DFT results

We ran GGA-PBE on α-trimagnesium dibismuthide (P3̄m1, No. 164) and found that its orientation-averaged shear modulus G is 14.3 GPa, its tensile modulus (isotropic) is 38.0 GPa, its isotropic Poisson ratio ν is 0.326, its second-order elastic constant C11 is 59.5 GPa, its second-order elastic constant C12 is 31.6 GPa and its second-order elastic constant C13 is 19.9 GPa. Measurements on Mg3Bi2 (P-3m1) find a shear modulus of 13.4 GPa (resonant ultrasound spectroscopy) and a Young's modulus of 36 GPa (by resonant ultrasound spectroscopy).
We ran r²SCAN+U on MoSrF₆ (C2/m, No. 12) and found that its electron density-of-states effective mass is 7.0 mₑ, its effective density of states for electrons at T = 300 K is 4.7e+20 per cm³, its CB1–CB2 separation within the CBM spin channel is 1.07 eV, its DOS effective mass m*_DOS (holes) is 37 mₑ, its VB effective density of states at 300 K is 5.7e+21 per cm³ and its energy offset ΔE to the next same-spin valence band is 0.00 eV.
When Ga₆In₂Mg (P6/mmm, No. 191) is calculated with r²SCAN, the closest Ga–Ga contact distance is 2.72 Å, the closest In–In contact distance is 2.91 Å and the closest Mg–Mg contact distance is 2.91 Å.
When PbPd₂Er₂ (P4/mbm, No. 127) is calculated with r²SCAN, the unscreened Drude plasma frequency ħω_p is 4.50 eV, the smallest principal Drude plasma energy ħω_p is 3.77 eV, the first (lowest) plasmon energy is 13.32 eV, the plasmonic quality factor −ε1/ε2 at 633 nm is 0.03, the solar energy absorption of an opaque layer is 40 % and the luminous transmittance of a 10 nm thick film is 25 %.